At the DFT-PBEsol level, Ni3PdPt4Pb4 [I4mm] (biaxial ε_∥ = -3%, (100) plane) shows a D(E) averaged from about 0.4 eV below to about 0.4 eV above E_F of 0.699 states/eV per atom, an E(ε) − E(0) of 12.46 meV/atom and a mean in-plane stress σ_∥ (positive = tensile) of -4.385 GPa. According to r2SCAN+U, Mg8V5O16 [P1] has a convex hull distance ΔE_hull of 44 meV/atom and a crystallographic density D_x of 3.98 g/cm3. At the DFT (r2SCAN) level, ScHf2ZnN [P4/mmm] shows a DOS at the Fermi level of 0.41 per eV per atom. According to DFT (r2SCAN), Ni4Pt [I4/m] has a magnetic moment of 0.70 Bohr magnetons per atom. At the r2SCAN+SOC level, 1T-palladium ditelluride (biaxial ε_∥ = -1.5%, (10-10) plane) shows a calculated energy band gap of 0.00 eV. When unstrained PdTe2 (P-3m1) is measured, the band gap is 0 eV (a metal, no gap). According to r2SCAN+rVV10, Ag2AtF·H2O [P2_1] has a mean net atomic charge of Ag from Bader analysis of 0.44 e, a mean net atomic charge of O from Bader analysis of -1.27 e, a mean net atomic charge of H from Bader analysis of 0.66 e, a mean net atomic charge of At from Bader analysis of -0.13 e and a mean net atomic charge of F from Bader analysis of -0.79 e. At the hybrid DFT (HSE06) level, CuPd3O8 [C2/m] shows a highest Cu on-site moment magnitude within atom-centered spheres of 0.43 Bohr magnetons and a highest O on-site moment magnitude within atom-centered spheres of 0.30 Bohr magnetons. According to DFT (r2SCAN), KHoP4O12 [C2/c] (remark: 4f levels left out) has a calculated direct band gap of 6.30 eV. According to r2SCAN+U, MgMn5Ti(PO4)6 [P1] has an effective DOS N_v (T = 300 K) of 4.1e+20 cm⁻³, a splitting between the top valence band and the next same-spin band of 0.45 eV and an energy distance to the opposite-spin VBM of 0.58 eV. At the r2SCAN+rVV10 with HSE06 band edges level, N on S's site in WMoS4 [P-6m2] (site 2h at 1/3 2/3 0.13) shows a (0/-1) level relative to the valence band maximum of 0.31 eV and a (0/-1) level's depth below the conduction band minimum of 1.06 eV. According to HSEsol, AuNiP [P4/nmm] has a D(E) averaged from about 0.2 eV below to about 0.2 eV above E_F of 0.496 states/eV per atom. According to r2SCAN+rVV10, GaPaBr6 [C2/m] has a calculated direct band gap of 1.42 eV and a calculated E_gap with SO coupling of 1.25 eV. According to r2SCAN+rVV10, TlTmSe2 [R-3m] has a Tl c-axis RMS displacement at 298 K of 0.150 Å, a root mean square atomic displacement (Tl, ⊥ c, 298 K) of 0.147 Å, a Tm c-axis RMS displacement at 298 K of 0.101 Å, a root mean square atomic displacement (Tm, ⊥ c, 298 K) of 0.087 Å, a Se c-axis RMS displacement at 298 K of 0.097 Å and a root mean square atomic displacement (Se, ⊥ c, 298 K) of 0.094 Å. According to DFT (r2SCAN), Rb2WO4 [C2/m] has a m_e* of 0.56 m_0. At the DFT (r2SCAN) level, the neutral Zn vacancy (VZn) in Mo2Ni9Zn [P4/mmm] (Zn-rich conditions) shows a defect formation energy (no ionic relaxation) of 2.09 eV. At the DFT (r2SCAN) level, Mg2Ir2AgZn5 [P4/mbm] shows a perceptual lightness L* of 80, an a* value of 1, a yellowness (b*) of 8 and a C*_ab of 8.